| crystal | symmetry | system | method | remark | top optical phonon [cm-1] | measured |
|---|---|---|---|---|---|---|
| Pb₆CdTe₇ | I4/mmm, no. 139 | - | GFN1-xTB (tight binding) | without LO-TO splitting | 150 | - |
| BaSrBi₂O₂Te₃ | Cm, no. 8 | - | MACE-MPA-0 (machine-learned potential) | without LO-TO splitting | 511 | - |
| Sc₂SbBi | P6₃/mmc, no. 194 | under biaxial strain of +0.5% in the (0001) plane | r²SCAN | without LO-TO splitting | 252 | - |
| chalcopyrite CuGaTe₂ | - | uniaxial strain ε = -3% along [110] | MACE-MPA-0+D3(BJ) (machine-learned potential) | without LO-TO splitting | 211 | - |
| Cu₂CdPbS₂Se₂ | Fmm2, no. 42 | - | PET-MAD-S 1.6 (machine-learned potential) | without LO-TO splitting | 275 | - |
| LaIrGa5 | P4/mmm | on the lattice of LaCoGa5 | HSE03 | without LO-TO splitting | 246 | - |
| Cu₂ZnBr₄ | P4̄2m, no. 111 | - | AM05 | without LO-TO splitting | 214 | - |
| CuSnBi | F4̄3m, no. 216 | - | r²SCAN | without LO-TO splitting | 105 | - |
| Mg3BN3 | P63/mmc | +0.75% biaxial strain in the (0001) plane | r²SCAN | without LO-TO splitting | 1843 | - |
| Cr₃Ge | Pm3̄n, no. 223 | under biaxial strain of -1.5% in the (111) plane | HSE06 | without LO-TO splitting | 354 | - |
| ordered K₀.₅Na₀.₅NbO₃ | Pm, no. 6 | under biaxial strain of -1.5% in the (001) plane | PBEsol | without LO-TO splitting | 862 | - |
| KMnP₄O₁₂ | C2/m, no. 12 | - | r²SCAN+U | without LO-TO splitting | 1325 | - |
| RbCa₂BO₃Br₂ | R32, no. 155 | - | SevenNet-l3i5 (machine-learned potential) | without LO-TO splitting | 1173 | - |
| YSb3O9 | Cmcm | - | r²SCAN | without LO-TO splitting | 929 | - |
| AlAsO4 | P3121 | -0.75% biaxial strain in the (0001) plane | r²SCAN | without LO-TO splitting | 1028 | - |
| gamma-In₂Se₃ | P6₁, no. 169 | - | r²SCAN+rVV10 | without LO-TO splitting | 229 | In2Se3 (3-layer polytype, R3m): highest zone-centre phonon = 247.5 cm⁻¹ (powder, Raman) |